DFT results

Calculations on S on Zn's site in AgZnPS4 [Pna21] with r2SCAN with HSE06 band edges yield a unpaired electrons (charge +2) of 0.00, a unpaired electrons (charge +1) of 1, a unpaired electrons (charge 0) of 0.00, a unpaired electrons (charge -1) of 1 and a unpaired electrons (charge -2) of 0.00.

With r2SCAN, we obtain for MnLa<sub>2</sub>O<sub>2</sub>Se<sub>2</sub> [Cmc2<sub>1</sub>, orthorhombic] a mean on site force constant (La) of 168 N/m, a mean on site force constant (Mn) of 107 N/m, a mean on site force constant (O) of 143 N/m and a mean on site force constant (Se) of 78 N/m.

With r2SCAN + SOC, we obtain for BaSrMgAs<sub>2</sub> (barium strontium magnesium arsenide) [Cmc2<sub>1</sub>, orthorhombic] a undoped Seebeck coefficient (600 K) of -383 μV/K and a undoped Seebeck coefficient (900 K) of -296 μV/K.

Calculations on Y<sub>6</sub>ZnS<sub>4</sub> (yttrium zinc sulfide) [Cmcm, orthorhombic] with r2SCAN yield a field gradient Vzz (Zn) of 1.63 ×10²¹ V/m², a field gradient's asymmetry (Zn) of 0.78, a quadrupole coupling size (Zn) of 4.80 MHz and a highest NQR line (Zn) of 1.32 MHz.

With r2SCAN, we obtain for K<sub>2</sub>S<sub>2</sub>O<sub>7</sub> [C2/c, monoclinic] a formation energy of -1.81 eV per atom. Experimentally, it has a formation enthalpy of -1984.5 kJ/mol, or -1.8698 eV/atom (monoclinic, 298 K).

Calculations on Ca<sub>3</sub>Cu<sub>2</sub>V<sub>3</sub>O<sub>12</sub> (calcium copper vanadium oxide) [Fddd, orthorhombic] with r2SCAN+U yield a density of 4.12 g/cm³.

Calculations on NbFe4Cu [F-43m] with r2SCAN yield a permittivity at 633 nm (ε1) of 0.06 and a permittivity at 633 nm (ε2) of 29.

Calculations on the Co-Ni compound CoNi [P4/nmm, tetragonal] with r2SCAN yield an absorption of a small sphere in water (400 to 700 nm) of 13 μm²/μm³ and an absorption of a small sphere in water (700 to 1350 nm) of 3.3 μm²/μm³.

Calculations on MgGa2GeN4 [I-42m] with HSE06 yield a lowest optical phonon at the zone centre (negative if imaginary) of 211.3 cm⁻¹.

With r2SCAN, we obtain for BaLa<sub>2</sub>Ta<sub>2</sub>N<sub>6</sub> (barium lanthanum tantalum nitride) [I4/mmm, tetragonal] a mean Bader charge (Ba) of 1.44 e, a mean Bader charge (La) of 1.91 e, a mean Bader charge (Ta) of 2.41 e and a mean Bader charge (N) of -1.68 e.

Calculations on SrCdAlF<sub>7</sub> (strontium cadmium aluminum fluoride) [Pccn, orthorhombic] with r2SCAN yield a density of 4.78 g/cm³, an energy above competing phases of 8 meV/atom and a cohesive energy of 4.84 eV/atom.

With vdW-DF-cx, we obtain for Cs2KSnOF5 [I4mm] (-0.8% uniaxial strain along [110]) a calculated band gap of 3.04 eV.

With r2SCAN+U, we obtain for BaHo<sub>2</sub>NiO<sub>5</sub> (barium holmium nickel oxide) [Immm, orthorhombic] (remark: 4f levels left out) an energy above hull of 9 meV/atom, a density of 8.28 g/cm³ and a net moment without 4f moments of 0.00 μB per formula unit.

With r2SCAN, we obtain for Ni2Ge [Pnma] a states at the Fermi level per eV per atom of its element (Ni 3d) of 0.55, a states at the Fermi level per eV per atom of its element (Ge 4s) of 0.038 and a states at the Fermi level per eV per atom of its element (Ge 4p) of 0.30.

Calculations on Cs<sub>3</sub>Be<sub>2</sub>Cl<sub>8</sub> (cesium beryllium chloride) [R-3m, rhombohedral] with HSE06 yield a calculated band gap of 0.00 eV.

Calculations on Ag<sub>2</sub>MgMnO<sub>4</sub> (silver magnesium manganese oxide) [P2/m, monoclinic] (300 K) with r2SCAN+U yield a cubic forces at classical thermal displacements percent of harmonic of 16, a four phonon percent of heat carrying phonons scattering of 18 and a tunnelling percent of conductivity of 1.

Calculations on holes in CuScSb2S5 [Cmc21] with r2SCAN + SOC (remark: The undoped crystal's own electrons and holes change the coefficient by 10 μV/K or more up to 10¹⁸ per cm³ at 900 K, and the second set's often at heavier doping and lower temperature too. Those values hang on the gap, and on giving electrons and holes the same relaxation time. r2SCAN usually makes a gap too narrow. HSE06 gives these bands a gap of 1.53 eV) yield a Seebeck coefficient at 300 K (doping 1e+18 per cm³) of 550 μV/K, a Seebeck coefficient at 300 K (doping 1e+19 per cm³) of 354 μV/K, a Seebeck coefficient at 300 K (doping 1e+20 per cm³) of 168 μV/K and a Seebeck coefficient at 300 K (doping 1e+21 per cm³) of 40 μV/K.

Calculations on Rb<sub>3</sub>PuF<sub>6</sub> (rubidium plutonium fluoride) [C2, monoclinic] with HSE06 yield a calculated band gap of 3.36 eV.

Calculations on n-type carriers in La<sub>3</sub>TeO<sub>9</sub>B [P6<sub>3</sub>, hexagonal] with r2SCAN + SOC yield a highest power factor over relaxation time (300 K) of 3.6 ×10¹⁰ W/(m K² s), a highest power factor over relaxation time (600 K) of 6.7 ×10¹⁰ W/(m K² s) and a highest power factor over relaxation time (900 K) of 6.9 ×10¹⁰ W/(m K² s).

Calculations on BiAlS<sub>3</sub> (bismuth aluminum sulfide) [P2<sub>1</sub>/c, monoclinic] with r2SCAN and r2SCAN+rVV10 yield a highest polar longitudinal frequency of 461 cm-1.

Calculations on SeOCl<sub>2</sub> [P2<sub>1</sub>/m, monoclinic] with HSE06+D3 yield a volume of 27.1 Å³ per atom.

With r2SCAN+U, we obtain for the (10-1) surface of Ca<sub>2</sub>TaMoO<sub>6</sub> (calcium tantalum molybdenum oxide) [P2<sub>1</sub>/m, monoclinic] a surface energy of 1.36 J/m².

With r2SCAN+U shifted to the HSE06 gap, we obtain for RaFe2(P2O7)2 [P-1] a refractive index at long wavelengths of 1.69, an electronic permittivity of 2.86, a refractive index at 589 nm of 1.72, a birefringence at long wavelengths of 0.037, a birefringence at 589 nm of 0.043 and a Abbe number of 29.

Calculations on CdGa2O4 [P-42m] with r2SCAN yield a calculated band gap of 2.01 eV. As measured, CdGa2O4 (Fd-3m) has a band gap of 3.5 eV (powder, diffuse reflectance).

With r2SCAN with HSE06's shift, we obtain for amorphous Ge13Se57S30 (remark: a learned potential made the glass; this method failed a lab check: Tauc gap, between like materials) a calculated Tauc gap of 1.869 eV.

Calculations on BaMnPuO<sub>6</sub> (barium manganese plutonium oxide) [P-31c, trigonal] with r2SCAN+U yield a site moments (Mn) of 2.60 μB and a site moments (Pu) of 2.18 μB.

Calculations on C<sub>14</sub>H<sub>10</sub>CuN<sub>2</sub>O<sub>8</sub> [P-1, triclinic] with r2SCAN+rVV10 yield a Curie Weiss temperature of -0.46 K.

With r2SCAN, we obtain for PtAl3 [R-3m] a lowest optical phonon at the zone centre (negative if imaginary) of 111.5 cm⁻¹.

With HSE06 + SOC, we obtain for holes in monoclinic AgO a Seebeck coefficient at 900 K (doping 1e+18 per cm³) of -114 μV/K, a Seebeck coefficient at 900 K (doping 1e+19 per cm³) of 414 μV/K, a Seebeck coefficient at 900 K (doping 1e+20 per cm³) of 413 μV/K and a Seebeck coefficient at 900 K (doping 1e+21 per cm³) of 221 μV/K.

With r2SCAN+rVV10, we obtain for Mo<sub>2</sub>Se<sub>3</sub>S [P3m1, trigonal] a mean phonon frequency (Mo) of 236 cm-1, a mean phonon frequency (Se) of 192 cm-1 and a mean phonon frequency (S) of 308 cm-1.

With r2SCAN, we obtain for MnGaGe (manganese gallium germanide) [P4/nmm, tetragonal] a rms displacement along one axis at 298 K (Mn) of 0.088 Å, a rms displacement along one axis at 298 K (Ga) of 0.098 Å and a rms displacement along one axis at 298 K (Ge) of 0.089 Å.

Calculations on MgAl<sub>2</sub>Se<sub>4</sub> (magnesium aluminum selenide) [I-42m, tetragonal] (+3% equibiaxial strain in (001)) with r2SCAN yield a lowest optical phonon at the zone centre (negative if imaginary) of 96.97 cm⁻¹, a mean electronic relative permittivity of 4.949, a long-wavelength refractive index (mean over directions) of 2.225 and a birefringence (extraordinary less ordinary index) of -0.088.